Simulation summary

V5Cr4Co (space group P4/mmm) was studied in r2SCAN, where its volume equals 12.5 Å³/atom.

Within PBE0, SiC (space group C2/m) (-1.2% uniaxial strain along [100]) is found to have a volume of 10.6 Å³/atom. Experimentally, unstrained SiC (R3m) has a volume of 10.33 Å³/atom (diffraction).